GGA-PBE predicts that BiTaO4 (I4_1/a, no. 88) (in the unit cell of BiVO4) has a m_h* (harmonic average over directions) of 1.440 m₀.
GGA-PBEsol predicts that ordered In0.5Ga0.5N (P-4m2, no. 115) (remark: doubtful: the gap is so narrow that the bands may be inverted) has a m_h* (harmonic average over directions) of 0.109 m₀.
SCAN gives ZnSiN2 (P3m1, no. 156) (at 4.5 GPa) a m_h* (harmonic average over directions) of 0.751 m₀.
PW91 gives ScInAlN3 (P3m1, no. 156) a m_h* (harmonic average over directions) of 0.692 m₀.
DFT-LDA gives orthorhombic BaBr2 (Pnma, no. 62) (remark: doubtful) a m_h* (harmonic average over directions) of 0.947 m₀.
vdW-DF2 predicts that Li2FeO3 (Cmc21) (remark: doubtful) has a m_h* (harmonic average over directions) of 3.730 m₀.
PBEsol+D3 gives LaOCl (P4/nmm, no. 129) (at 3 GPa) (remark: doubtful) a m_h* (harmonic average over directions) of 1.411 m₀.
mBJ+SOC gives Pb4SSeTe2 (Pmm2, no. 25) (+1.6% (010) biaxial strain) a m_h* (harmonic average over directions) of 0.115 m₀.
r²SCAN gives Ga2AlP2N (I-4m2, no. 119) a m_h* (harmonic average over directions) of 0.298 m₀.
GGA-PBE gives Zn2InAl3O8 (R-3m) a m_h* (harmonic average over directions) of 1.795 m₀.
rVV10 predicts that a sheet of GeSb2S2Te2 has a m_h* (harmonic average over directions) of 1.603 m₀.
GGA-PBE predicts that ferroelectric LiNbO3 (R3c, no. 161) (at 16 GPa) (remark: doubtful) has a m_h* (harmonic average over directions) of 1.713 m₀.
vdW-DF-cx predicts that KLaSn2O6 (P4/mmm, no. 123) (remark: doubtful) has a m_h* (harmonic average over directions) of 2.381 m₀.
DFT-LDA gives YIn2Cu3O6 (C2/m) (remark: doubtful) a m_h* (harmonic average over directions) of 2.752 m₀.
GGA-PBEsol gives cubic CdF2 a m_h* (harmonic average over directions) of 2.744 m₀, a Voigt–Reuss–Hill shear modulus of 31.70 GPa, a polycrystalline Young's modulus (Hill) of 86.75 GPa, an elastic stiffness c11 of 182.2 GPa and an elastic stiffness c12 of 73.41 GPa. Measurements on it find a shear modulus of 32.62 GPa (fluorite, 295 K, Hill average of single-crystal constants, ultrasonic pulse), a C11 of 184 GPa (cubic) and a C12 of 66.7 GPa.
GLLB-SC gives delafossite AgInO2 (R-3m) (+1.2% biaxial strain in the (0001) plane) (remark: doubtful) a m_h* (harmonic average over directions) of 1.485 m₀.
GGA-PBEsol predicts that NaNbS2 (P6_3/mmc, no. 194) has a m_h* (harmonic average over directions) of 0.637 m₀.
GFN1-xTB (tight binding) gives cubic BP (at 20 GPa) a m_h* (harmonic average over directions) of 0.245 m₀.
GGA-PBE gives diamond (C) (under uniaxial strain of -0.8% in the [001] direction) a m_h* (harmonic average over directions) of 0.338 m₀. Experimentally, C (diamond, Fd-3m) has a hole mass of 1.1 m_e (single crystal, effective mass from Hall data, natural p-type, Hall measurements).
GGA-PBEsol gives cubic K3Bi (remark: doubtful: the gap is so narrow that the bands may be inverted) a m_h* (harmonic average over directions) of 0.145 m₀.
r²SCAN predicts that hexagonal La2O2S (P-3m1, no. 164) has a m_h* (harmonic average over directions) of 1.583 m₀.
SCAN predicts that HfSiC2 (R3m, no. 160) (-2.4% (0001) biaxial strain) (remark: doubtful) has a m_h* (harmonic average over directions) of 1.103 m₀.
MS2 predicts that HfPtS4 (P2/m) (+0.75% biaxial strain in the (100) plane) has a m_h* (harmonic average over directions) of 0.703 m₀.
WC gives rock-salt CaS a m_h* (harmonic average over directions) of 0.473 m₀.
WC predicts that ordered Ga0.5Al0.5P (P-4m2, no. 115) (+1% (001) biaxial strain) has a m_h* (harmonic average over directions) of 0.298 m₀, a strain energy per atom of 1.657 meV atom⁻¹ and a ⟨σ_∥⟩ (tension positive) of 1.256 GPa.
GGA-PBEsol gives In2AlAs3 (Imm2, no. 44) (in the unit cell of In2AlP3) a m_h* (harmonic average over directions) of 0.145 m₀.
r2SCAN+rVV10 gives LiAlI4 (P-4m2, no. 115) a m_h* (harmonic average over directions) of 0.473 m₀.
revTPSS gives cooperite (PtS) (remark: doubtful) a m_h* (harmonic average over directions) of 0.360 m₀.
GGA-PBEsol gives CaTa2O6 (P-31m, no. 162) a m_h* (harmonic average over directions) of 2.022 m₀, a Voigt–Reuss–Hill shear modulus of 52.65 GPa, a polycrystalline Young's modulus (Hill) of 136.5 GPa, an elastic stiffness c11 of 269.9 GPa and an elastic stiffness c12 of 136.7 GPa.
optB88-vdW gives PbCl2 (Fm-3m) (on the lattice of BaCl2) (remark: doubtful) a m_h* (harmonic average over directions) of 1.753 m₀.
GGA-PBEsol gives ordered Mg0.5Zn0.5Se (P3m1, no. 156) (+1% (0001) biaxial strain) a m_h* (harmonic average over directions) of 0.331 m₀, a strain energy per atom of 1.325 meV atom⁻¹ and a ⟨σ_∥⟩ (tension positive) of 0.937 GPa.
GLLB-SC gives CaCdHg6S8 (P-42m) a m_h* (harmonic average over directions) of 0.272 m₀.